First-principles data

When Sn on Ga's site next to Sn on Ga's site in zinc-blende GaAs (F-43m) is calculated with DFT-r2SCAN, the lowest energy found relative to the nearest-neighbour configuration for defects 5.67 Å apart in charge state +2 is -0.09 eV. When BaCdO2 (No. 62) is calculated with DFT-HSE06, the average volume per atom is 17.0 A^3/atom. When BaCdO2 (Pnma) is measured, the volume is 16.86 Å³/atom (diffraction). When RbBaSrO6I (No. 146) is calculated with DFT-r2SCAN (remark: without LO-TO splitting), the ω_max(Γ) is 696 cm^-1. When the point defect Cu_i in melt-quenched amorphous O60Sr20Ti20 (mean value for the sites sampled) is calculated with DFT-r2SCAN (remark: the same calculation in HSE06 failed its lab check; a learned potential made the glass), the transition level ε(2+/3+) measured from the VBM is 0.23 eV, the transition level ε(+/2+) measured from the VBM is 1.24 eV, the transition level ε(0/+) measured from the VBM is 3.32 eV, the transition level ε(-/0) measured from the VBM is 3.41 eV and the transition level ε(-/+) measured from the VBM is 3.36 eV. We ran DFT-r2SCAN on Y2AlB2 (No. 65) and found that its C11 is 252 GPa, its C12 is 65.1 GPa, its C13 is 52.8 GPa, its C22 is 106 GPa, its C23 is 84.3 GPa and its C33 is 182 GPa. We ran r²SCAN+rVV10 on zirconium(III) nitride (No. 194) (without spin polarization) and found that its ΔEf is -2.04 eV/atom. When ZrN (Fm-3m) is measured, the formation enthalpy is -372 kJ/mol (298 K). When Na3AsBr6 (No. 14) is calculated with DFT-HSE06, the calculated E_gap is 3.73 eV. We ran HSE12s on the (010) surface of Ba2RuO2Se2 (C2/m) (6.0 Å film) and found that its calculated E_gap is 0.00 eV. We ran DFT-HSE06 on a neutral N interstitial in Ba6Sr2Pd (Fm-3m) (36-atom cell) (remark: doubtful) and found that its total magnetization of the cell is 1 Bohr magnetons. When Al5P4As (No. 44) is calculated with GFN1-xTB (tight binding), the lowest optical-branch frequency at the BZ center (negative for an imaginary mode) is 74.97 cm^-1. When TiIrZn (No. 164) is calculated with DFT-r2SCAN, the volume-specific absorption cross-section σ_abs/V of a small sphere in H₂O (400–700 nm) is 12 μm²/μm³ and the volume-specific absorption cross-section σ_abs/V of a small sphere in H₂O (700–1350 nm) is 3.4 μm²/μm³. When AgFe2Mo3O12 (No. 2) is calculated with r²SCAN+U, the C11 is 128 GPa, the C12 is 29.1 GPa, the C13 is 31.9 GPa, the C22 is 139 GPa, the C23 is 20.5 GPa and the C33 is 80.0 GPa.